PBEsol predicts that Ta2Rh (space group I4/mcm) has a lowest zone-center optical phonon frequency (negative if imaginary) of 92.37 cm^-1, a ρ_ab (phonon-limited, 300 K) of 61.42 micro-ohm cm, a c-axis electron-phonon resistivity at 300 K of 48.51 micro-ohm cm, an electron-phonon interaction constant lambda of 0.504 and an average distance an electron travels between collisions at 300 K of 2.950 nm.
PBEsol gives GaO (space group Imm2) (-1% [010] uniaxial strain) a lowest zone-center optical phonon frequency (negative if imaginary) of 146.6 cm^-1, a direction-averaged optical dielectric constant of 4.559 and a static refractive index n(0) averaged over directions of 2.135.
Stillinger-Weber (force field) gives Cd3ZnSTe3 (space group R3m) (under biaxial strain of +1.5% in the (11-20) plane) a lowest zone-center optical phonon frequency (negative if imaginary) of 38.25 cm^-1.
HSE06 gives ZrNbSi2Sb2 (space group P4mm) a lowest zone-center optical phonon frequency (negative if imaginary) of 114.2 cm^-1.
PBEsol predicts that Pb5S2Se2Te (space group R3m) has a lowest zone-center optical phonon frequency (negative if imaginary) of 31.00 cm^-1.
PET-OMAD-S (machine-learned potential) gives Ba2CN2Cl2 (space group C2/m) a lowest zone-center optical phonon frequency (negative if imaginary) of 62.69 cm^-1, a κ_l,avg (300 K) of 2.855 W/mK and a Tr(κ_L)/3 at 300 K with zero isotopic mass variance of 2.868 W/mK.
GFN1-xTB (tight binding) predicts that SnSi6C (space group P-42m) has a lowest zone-center optical phonon frequency (negative if imaginary) of 21.42 cm^-1.
HSE06 gives Rh3PtAl4 (space group P4/mmm) a lowest zone-center optical phonon frequency (negative if imaginary) of 79.49 cm^-1.
MACE-MPA-0 (machine-learned potential) gives HfTa7 (space group P4/mmm) a lowest zone-center optical phonon frequency (negative if imaginary) of 52.82 cm^-1.
PBEsol predicts that Au3InBi2 (space group I4/mmm) has a lowest zone-center optical phonon frequency (negative if imaginary) of 15.54 cm^-1.
HSE06 gives CoNiAgIr (space group Pmm2) a lowest zone-center optical phonon frequency (negative if imaginary) of -65.73 cm^-1.
HSE06 gives Ga4C3 (space group R-3m) (+0.8% biaxial strain in the (0001) plane) a lowest zone-center optical phonon frequency (negative if imaginary) of 99.70 cm^-1.
PBEsol predicts that Mo4VRu (space group P4/mmm) has a lowest zone-center optical phonon frequency (negative if imaginary) of 106.0 cm^-1.
rVV10 gives H2HgF4 (space group C2/m) (at 1.5 GPa) a lowest zone-center optical phonon frequency (negative if imaginary) of 84.22 cm^-1.
PET-MAD-S 1.6 (machine-learned potential) predicts that ZnO (space group P63mc) (under biaxial strain of -1% in the (11-20) plane) has a lowest zone-center optical phonon frequency (negative if imaginary) of 29.07 cm^-1.
PET-OMat-S (machine-learned potential) gives NaLaAuAs (space group F-43m) a lowest zone-center optical phonon frequency (negative if imaginary) of 69.35 cm^-1, a κ_l,avg (300 K) of 1.009 W/mK and a Tr(κ_L)/3 at 300 K with zero isotopic mass variance of 1.009 W/mK.
PBEsol predicts that PtNi5 (space group P-6m2) has a lowest zone-center optical phonon frequency (negative if imaginary) of 53.16 cm^-1.
optB88-vdW predicts that PtNiTe4 (space group C2/m) has a lowest zone-center optical phonon frequency (negative if imaginary) of 60.38 cm^-1.
PET-MAD-S 1.6+D3(BJ) (machine-learned potential) gives chalcopyrite CdSnSb2 (under biaxial strain of +1.2% in the (100) plane) a lowest zone-center optical phonon frequency (negative if imaginary) of 39.95 cm^-1.
PET-OMAD-S (machine-learned potential) predicts that SrAl2Bi2 (space group P63/mmc) has a lowest zone-center optical phonon frequency (negative if imaginary) of 32.88 cm^-1.
PBEsol gives NaLaO2 (space group R3m) a lowest zone-center optical phonon frequency (negative if imaginary) of 44.20 cm^-1, a direction-averaged optical dielectric constant of 3.776, a static refractive index n(0) averaged over directions of 1.943 and a signed birefringence (n_ε − n_ω) of -0.274.
r²SCAN+D3(BJ)-ATM predicts that rhombohedral LaAlO3 has a lowest zone-center optical phonon frequency (negative if imaginary) of 32.34 cm^-1, a direction-averaged optical dielectric constant of 4.403, a static refractive index n(0) averaged over directions of 2.098 and a signed birefringence (n_ε − n_ω) of -0.011. Experiment gives LaAlO3 (R-3c) an electronic permittivity of 4.51 (perovskite, single crystal, FTIR reflectivity with factorized TO-LO fit) and a refractive index of 2 (single crystal, at 611 nm).
HISS predicts that W2SiC (space group Imm2) has a lowest zone-center optical phonon frequency (negative if imaginary) of 159.7 cm^-1.
PBEsol+D3(BJ) predicts that α-Sn (under biaxial strain of +1% in the (110) plane) has a lowest zone-center optical phonon frequency (negative if imaginary) of 188.8 cm^-1.